Boltzmann equation in PBEsol run on tetragonal HgO8V2Zr (space group I-4), temperature: 300 finished: orientation-averaged κ_lat at T = 300 K from PBEsol = 2.78 W m⁻¹ K⁻¹
GGA-PBE run on cubic AsPdS (space group P213) finished: calculated band gap = 0.00 eV
r²SCAN+rVV10 run on cubic CaLiN (space group F-43m) finished: density = 2.44 g/cm^3, energy above the convex hull of competing phases = 39 meV/atom, atomization energy per atom = 3.65 eV atom⁻¹
r²SCAN+D3(BJ) run on MgO (space group Fm-3m), -2.4% biaxial strain in the (001) plane finished: average volume per atom = 8.8 Å³/atom [measured: unstrained MgO (Fm-3m): volume = 9.35 Å³/atom (300 K, diffraction)]
GGA-PBEsol run on trigonal BInPSb (space group P3m1) finished: calculated lowest direct band-gap energy E_dir = 0.493 eV
r²SCAN+rVV10 run on tetragonal BeLiN (space group P4/nmm) finished: heat of formation = -1.03 eV atom⁻¹
r²SCAN0 run on KAlSi3O8 (space group P-1) finished: heat of formation = -3.12 eV atom⁻¹ [measured: formation enthalpy = -3957 kJ/mol (microcline, 298 K)]
PET-MAD scaled to r²SCAN+rVV10, in a cluster expansion on structures that the potential relaxed and DFT didn't run on tetragonal CsPd5Te2Tl (space group P4/mmm), pair: Te Tl (remark: or higher) finished: order–disorder transition temperature from an MLIP-based cluster expansion scaled to DFT = 4000 K, temperature at which the structure becomes fully disordered in a machine-learning potential's cluster expansion, rescaled to DFT = 4000 K